First-principles data

[r2SCAN+U] NiAlTaO4(O2) (P21): atomic volume = 9.9 Å³ per atom
[r2SCAN] Ba3AlF9 (Pnma, orthorhombic): atomic volume = 15.9 Å³ per atom; vs measured: volume 16.03 Å³/atom (diffraction)
[r2SCAN] La3MgPd2 (P4/mmm, tetragonal): atomic volume = 27.1 Å³ per atom
[r2SCAN] Y4SiSe3 (Pm-3m, cubic): atomic volume = 24.2 Å³ per atom
[optB86b-vdW] HfSn2S6 (R-3), at 1 GPa: atomic volume = 22.3 Å³ per atom
[r2SCAN] Ba2ThO4 (Pbam, orthorhombic): atomic volume = 19.3 Å³ per atom
[r2SCAN+rVV10] Cu3SiTe (P1): atomic volume = 17.8 Å³ per atom
[r2SCAN] LaCrMoN4 (Pnma, orthorhombic): atomic volume = 14.3 Å³ per atom
[PET-OMAD-S (machine-learned potential)] In2GaAlP4 (Pm, monoclinic), ε_[010] = -2%, uniaxial: atomic volume = 22.6 Å³ per atom
[r2SCAN+U] Bi2CuPtO6 (P21/c): atomic volume = 13.0 Å³ per atom
[r2SCAN+rVV10] NaLiBrCl (P63mc): atomic volume = 23.8 Å³ per atom
[r2SCAN0] RhSn2 (I4/mcm): atomic volume = 19.1 Å³ per atom; vs measured: volume 19.37 Å³/atom (diffraction)